Crystal; Space group; System; expt.; Theory; Remark; E_form [eV per atom]
MoWC₂; #164; -; -; DFT (r2SCAN); -; -0.02
hexagonal Y₂O₃; #164; -; Y2O3 (C): formation enthalpy -1905.3 kJ/mol, or -3.9494 eV/atom (298 K); DFT (PBE); doubtful: it includes the strain energy of another functional's geometry; -3.53
Sc₂FeOs₃; #194; -; -; DFT (r2SCAN); -; -0.39
Nb11Pt5; I-42m; -; -; DFT (r2SCAN); -; -0.49
Cs₂BaF₄; #139; -; -; r2SCAN+rVV10; -; -3.38
Fr₂CeI₄Br₂; #12; -; -; r2SCAN+rVV10; -; -1.69
Y₃PbC; #221; -; -; r2SCAN+rVV10; -; -0.74
In₅PAs₂Sb₂; #160; -; -; PET-MAD-S 1.6 (machine-learned potential); -; -0.29
Ti2PtAl; P3m1; -; -; DFT (PBEsol); -; -0.45
YNi3Be2; P6/mmm; -; -; r2SCAN+rVV10; -; -0.45
B2 YRh; Pm-3m; -; formation enthalpy -152 kJ/mol; DFT (PBE); -; -0.85
SrSiF₆; #166; -; -; r2SCAN+rVV10; -; -3.86
Li₃Cr₂O₅; #2; -; -; r2SCAN+U; -; -2.30
CoFe3O6; Cm; -; -; r2SCAN+U; -; -1.50
Ti₃CO; #160; -; -; DFT (r2SCAN); -; -1.59
LiYbO₂; #12; -; -; DFT (r2SCAN); -; -2.89
TiTaN₂; #164; -; -; MACE-MPA-0 (machine-learned potential); -; -1.25
TaSiTe; #129; -; -; r2SCAN+rVV10; -; -0.43
Cr2NbWO8; Cmmm; -; -; DFT (r2SCAN); -; -2.50
LaPS; Imm2; -; -; DFT (PBE); -; -1.62
Cs₂Ba₈Pt₃Au₇; #38; -; -; DFT (PBE); -; -0.66
Ca₂Hf₃Sb₂O₁₃; #2; spin polarization neglected; -; DFT (r2SCAN); -; -2.90
Ni2GeSi; P21/m; -; -; PW91; doubtful: it includes the strain energy of another functional's geometry; -0.36
Ta₄FeP; #124; -; -; DFT (r2SCAN); -; -0.38